First-principles data

We ran optB88-vdW on TaNbP2 [P4/mmm] and found that its V/N is 16.4 A^3/atom.
We ran r²SCAN on Nb2CuC MAX phase and found that its V/N is 14.0 A^3/atom.
When C15 SrIr2 is calculated with r²SCAN, the V/N is 19.0 A^3/atom.
When PbLuInS4 [Pnma, orthorhombic] is calculated with r²SCAN, the V/N is 23.0 A^3/atom.
When KNbTe2 [P6_3/mmc, hexagonal] is calculated with PBEsol, the V/N is 27.2 A^3/atom.
When KAlPCl7 [R3, rhombohedral] is calculated with PBE, the V/N is 38.5 A^3/atom.
We ran PBEsol on MgRh2Cd [Fm-3m, cubic] and found that its V/N is 15.4 A^3/atom.
When CaCdPb [P-62m, hexagonal] is calculated with PBE, the V/N is 28.7 A^3/atom.
We ran r²SCAN on Hg4[B3O5(OH)]2·H2O [P1, triclinic] and found that its V/N is 13.6 A^3/atom.
When La6NiSn2 [Immm, orthorhombic] is calculated with r²SCAN, the V/N is 32.1 A^3/atom.
When ReTc3 [P6_3/mmc, hexagonal] is calculated with r²SCAN, the V/N is 14.3 A^3/atom.
We ran PBEsol on Li8TeS3 [Pm-3m, cubic] and found that its V/N is 16.8 A^3/atom.
We ran PBEsol on rock-salt CsI and found that its V/N is 55.9 A^3/atom. In the lab, CsI (Pm-3m) shows a volume of 47.62 Å³/atom (diffraction).
When antiperovskite Sr3NSb is calculated with PBE, the V/N is 28.2 A^3/atom.
We ran PET-OMAD-S (machine-learned potential) on CdInGaTe4 [I-4, tetragonal] and found that its V/N is 32.6 A^3/atom.
We ran PBEsol on zinc-blende BeTe (under 1.5 GPa) and found that its V/N is 21.6 A^3/atom.